- high tridymite (silicon dioxide): hybrid DFT (HSE06) computed direct gap E_g^dir 7.16 eV; vs lab value: SiO2 (P42/mnm): optical gap 8.75 eV (single crystal, 290 K, optical absorption threshold)
- sodium strontium aluminum hydride NaSrAlH6 [F-43m, cubic]: r2SCANh computed direct gap E_g^dir 3.79 eV, density 2.37 g/cc, E_hull (compound itself excluded from the hull) 10 meV/atom
- LiMnO5As [P-1, triclinic]: r2SCAN+U+rVV10 computed direct gap E_g^dir 1.69 eV
- lutetium bismuth oxide LuBiO3 [Pnma, orthorhombic]: r2SCAN+rVV10 computed direct gap E_g^dir 2.81 eV
- lithium beryllium oxide Li2BeO2 [Fdd2, orthorhombic]: hybrid DFT (HSE06) computed direct gap E_g^dir 8.31 eV
- MnCuSeI [Pmm2, orthorhombic]: hybrid DFT (HSE06) computed direct gap E_g^dir 2.68 eV
- Pd2TeCl2 [Ibam, orthorhombic]: hybrid DFT (HSE06) computed direct gap E_g^dir 1.19 eV
- Ba6N2Te3 [R-3c, rhombohedral]: r2SCAN+rVV10 computed direct gap E_g^dir 1.86 eV
- silver chloroplatinate (Ag2PtCl6) [R-3, rhombohedral]: hybrid DFT (HSE06) computed direct gap E_g^dir 2.86 eV, computed band gap with SOC 2.78 eV
- calcium bismuth vanadium oxide Ca2BiVO6 [Cmc2_1, orthorhombic]: hybrid DFT (HSE06) computed direct gap E_g^dir 4.21 eV
- double perovskite barium lutetium tantalate: hybrid DFT (HSE06) computed direct gap E_g^dir 5.07 eV, computed band gap with SOC 4.99 eV, density 8.19 g/cc, E_hull (compound itself excluded from the hull) -75 meV/atom
- double perovskite barium zinc tungstate: hybrid DFT (HSE06) computed direct gap E_g^dir 4.56 eV
- lithium technetium chloride Li2TcCl6 [R-3, rhombohedral]: hybrid DFT (HSE06) computed direct gap E_g^dir 3.31 eV
- Zr2HS3Br3 [Cm, monoclinic]: hybrid DFT (HSE06) computed direct gap E_g^dir 3.17 eV
- niobium vanadium fluoride NbVF7 [R3, rhombohedral]: r2SCAN+U computed direct gap E_g^dir 1.07 eV
- TaRh2SbO8 [Cmm2, orthorhombic]: hybrid DFT (HSE06) computed direct gap E_g^dir 2.66 eV
- cesium gold selenide CsAuSe [Cmcm, orthorhombic]: hybrid DFT (HSE06) computed direct gap E_g^dir 2.78 eV, density 5.89 g/cc, E_hull (compound itself excluded from the hull) -21 meV/atom
- BaSrZr2O6 [I-42m]: hybrid DFT (HSE06) computed direct gap E_g^dir 5.08 eV, density 5.86 g/cc, E_hull (compound itself excluded from the hull) 13 meV/atom
- Sr3GeSe3S [R3m, rhombohedral]: hybrid DFT (HSE06) computed direct gap E_g^dir 1.68 eV
- sodium tin phosphide NaSnP [P6_3mc, hexagonal]: DFT (r2SCAN) computed direct gap E_g^dir 1.30 eV
- barium thorium oxide Ba2ThO4 [Pbam, orthorhombic]: hybrid DFT (HSE06) computed direct gap E_g^dir 4.70 eV
- potassium platinum oxide K2PtO2 [Immm, orthorhombic]: hybrid DFT (HSE06) computed direct gap E_g^dir 3.75 eV
- cubic sodium tetrathioantimonate: DFT (r2SCAN) computed direct gap E_g^dir 2.43 eV
- GeH3Br [P2_1/c, monoclinic]: hybrid DFT (HSE06) computed direct gap E_g^dir 5.48 eV
- Ba2CdP2 [Cmc21]: r2SCAN+rVV10 computed direct gap E_g^dir 1.04 eV
- lead zinc fluoride Pb2ZnF6 [C2/c, monoclinic]: hybrid DFT (HSE06) computed direct gap E_g^dir 6.09 eV, density 7.44 g/cc, E_hull (compound itself excluded from the hull) 14 meV/atom
- monoclinic strontium monoaluminate: DFT (r2SCAN) computed direct gap E_g^dir 5.00 eV; vs lab value: band gap 6.5 eV
- RbKNb2O6 [Imm2], no spin: r2SCANh computed direct gap E_g^dir 3.71 eV, density 5.09 g/cc
- Pb2ZrTiO6 [P4mm]: r2SCANh computed direct gap E_g^dir 4.02 eV, density 7.88 g/cc, E_hull (compound itself excluded from the hull) 24 meV/atom
- lead tin fluoride Pb2SnF6 [Pmc2_1, orthorhombic]: hybrid DFT (HSE06) computed direct gap E_g^dir 4.67 eV, computed band gap with SOC 4.55 eV
- SrCo4Si2P10 [Pnnm]: hybrid DFT (HSE06) computed direct gap E_g^dir 0.16 eV
- Ca2K3SbO6 [C2/m, monoclinic]: hybrid DFT (HSE06) computed direct gap E_g^dir 4.71 eV, computed band gap with SOC 4.51 eV